Calculated properties

monoclinic Rb2PbThF8 (space group Pm) was studied in r2SCAN meta-GGA, where its density equals 6.08 g/cm^3, its formation energy with respect to competing phases equals 39 meV per atom and its E_coh equals 4.95 eV/atom.
orthorhombic FeGeSe2 (space group Pmn21) was studied in r2SCAN meta-GGA, where its average volume per atom equals 24 Å3/atom.
Within r²SCAN+rVV10, trigonal Cs2BaO2 (space group P-3m1) is found to have an average volume per atom of 27 Å3/atom.
Within r²SCAN+U, monoclinic Cs3Ni2O5 (space group C2/m) is found to have a density of 4.93 g/cm^3 and a formation energy with respect to competing phases of 96 meV per atom.
trigonal Ag2PtBr6 (space group P-31m) was studied in DD-r²SCANH with spin-orbit coupling, where its offset of the lowest direct gap above the band gap computed with DD-r²SCANH equals 0.31 eV.
Measurements on UMoC2 (Pnma) find a volume of 12.54 Å³/atom (diffraction). UMoC2 (space group Pnma) was studied in r2SCAN meta-GGA, where its average volume per atom equals 13 Å3/atom.
Within PET-OMAD-S+D3(BJ) (machine-learned potential), a nanosheet of beta-GaSe (3 layers) is found to have a cleavage energy Ecl of 0.5 J m⁻².
Within DFT (PBE), MnFe2Si2 (space group P4/m) is found to have a largest atomic magnetic moment of 2.22 Bohr magnetons, a magnetisation μ0M of 0.00 T, a spin polarization ratio at the Fermi energy (absolute value) of 0.0 % and an energetic preference for ferromagnetism over the lowest-lying alternative ordering of -67 meV per magnetic atom.
Within r2SCAN meta-GGA, PtCu3 (space group Pm-3m) is found to have a lowest zone-center optical phonon frequency (negative if imaginary) of 136.7 1/cm.
tetragonal Pt2CuZn (space group P4/mmm) was studied in DFT (PBEsol), where its net magnetic moment μ equals 0.0 μB per atom.
Within DFT (PBE), KCu3S2 (space group C2/m) is found to have a density of states effective mass of holes mdh of 1.869 m0 and an energy separation to the next band at the valence band maximum of 0.40 eV.
trigonal In13N3 (space group P3m1) was studied in r²SCAN+rVV10, where its spin polarization P of the electric current (P < 0 for minority spin) equals 0.0 %, its r.m.s. velocity on the Fermi surface equals 10.34 10⁵ m/s, its lowest Drude plasma frequency in any crystal direction equals 1.88 eV, its bulk resistivity times mean free path, ρ0λ equals 18.1 10⁻¹⁶ Ω m², its resistivity × electron MFP, best axis equals 12.7 10⁻¹⁶ Ω m² and its ρ × λ (worst-case axis) equals 119.4 10⁻¹⁶ Ω m².